Crystal	Space group	Case	Method	Result	experimental value
SnIn2Ni3	R32, #155	-	HSE06	volume per atom 17.2 Å3/atom	-
AgIrCu2	Pmmm, #47	-	MACE-MPA-0 (machine-learned potential)	volume per atom 14.2 Å3/atom	-
Sr3Te2S	P-3m1, #164	(10-10) surface, top layer Sr (out of SrTe), then Te (out of SrTe) and SrS, from the bulk band edges	HSE06	conduction band minimum below the vacuum level 0.74 eV	-
Y6GeAs3S2	C2/m	-	r2SCAN	reflectivity at 450 nm 32 %; reflectivity at 550 nm 30 %; reflectivity at 633 nm 30 %; reflectivity at 650 nm 30 %	-
YbSiTe3	R-3	-	r²SCAN+rVV10	abs(m_spin) on Yb (SOC) 0.46 μB	-
Bi2PbS4	R-3m, #166	keeping the CaBi2S4 lattice	rVV10	calculated VBM–CBM gap 0.55 eV	-
Ge4Se3S	P-1	Ta on Ge's site, site 2i at 0.24 0.62 0.62	DD-RSH-CAM	ZPL position for electron capture by a center of charge +1 0.76 eV; relaxation energy E_rel (electron capture, initial charge +1) 0.58 eV; avg. phonon energy (e⁻ capture at q = +1) 8 meV; S (Huang–Rhys, lower bound) for e⁻ capture at q = +1 76.0; classical electron capture barrier ΔE_b (initial charge +1) 0.01 eV	-
LiI	Fm-3m	-	AM05	shear modulus of a randomly oriented polycrystal 13.1 GPa; Young's modulus of a randomly oriented polycrystal 32.0 GPa; ν (polycrystalline) 0.221; c11 34.7 GPa; c12 11.4 GPa; c13 11.4 GPa	shear modulus 10.89 GPa (NaCl structure, polycrystal, 298 K, Voigt-Reuss-Hill average of single-crystal constants, from single-crystal elastic constants), Young's modulus 27.45 GPa (NaCl structure, polycrystal, 298 K, Voigt-Reuss-Hill average of single-crystal constants, from single-crystal elastic constants), Poisson's ratio 0.261 (rock salt, single crystal, 295 K, Hill average of single-crystal constants, ultrasonic pulse), C11 29.07 GPa (NaCl structure, single crystal, 298 K, adiabatic, ultrasonic), C12 14 GPa (300 K)